Simulation summary

Ti3HfC3N (Amm2) by r²SCAN → volume 10.6 Å³ per atom
Sc3HfAs4 (Pm-3m) by r²SCAN → volume 20.2 Å³ per atom
NiAs-type magnesium selenide by r2SCAN+rVV10 → volume 20.4 Å³ per atom
Co2CrGaO6 (R3) by PBEsol → volume 9.0 Å³ per atom
V2PdAu2 (C2/m), nonmagnetic calculation by r²SCAN → volume 15.2 Å³ per atom
NiTeSe (P3m1) by OFR2 → volume 19.8 Å³ per atom
Ag2Zn7 (Cmcm) by r²SCAN → volume 14.7 Å³ per atom
Pt5Sn (R32) by r²SCAN → volume 16.0 Å³ per atom
AlYZn2 (Fm-3m) by PET-OMAD-S (machine-learned potential) → volume 17.8 Å³ per atom
PdTe (R3m) by MACE-MPA-0 (machine-learned potential) → volume 23.3 Å³ per atom [measured: PdTe (P63/mmc): volume = 21.17 Å³/atom (diffraction)]
CsNa2CuCl4 (Cmcm) by r2SCAN+rVV10 → volume 24.9 Å³ per atom
BiSc3S6 (C2/c) by r2SCAN+D4 → volume 23.0 Å³ per atom
Cs2SbBr5 (Pnma) by r2SCAN+rVV10 → volume 38.0 Å³ per atom
CsZr6Se8 (Pmm2) by r²SCAN → volume 25.2 Å³ per atom
SbB3N4 (P-4m2) by PET-OMat-S (machine-learned potential) → volume 8.2 Å³ per atom
Ir2ZnAl (P4/mmm) by MACE-MPA-0 (machine-learned potential) → volume 13.8 Å³ per atom
Sc6MgNi2 (Immm) by r²SCAN → volume 20.7 Å³ per atom
KSnH (Ama2), -1% (001) biaxial strain by r²SCAN → volume 27.4 Å³ per atom
TiRu3 (Pm-3m) by r²SCAN → volume 14.0 Å³ per atom
Sc2InN (P63/mmc) by PET-OMat-S (machine-learned potential) → volume 17.4 Å³ per atom
HoCuP2 (P4/nmm) by r²SCAN → volume 16.6 Å³ per atom
SrSiN2 (P21/c) by r2SCAN+rVV10 → volume 13.6 Å³ per atom [measured: volume = 13.71 Å³/atom (150 K, diffraction)]
NaCu2PSe4 (I-42m) by r2SCANh → volume 22.3 Å³ per atom
NaTaN2 (R-3m), at 2.5 GPa by SCAN → volume 11.6 Å³ per atom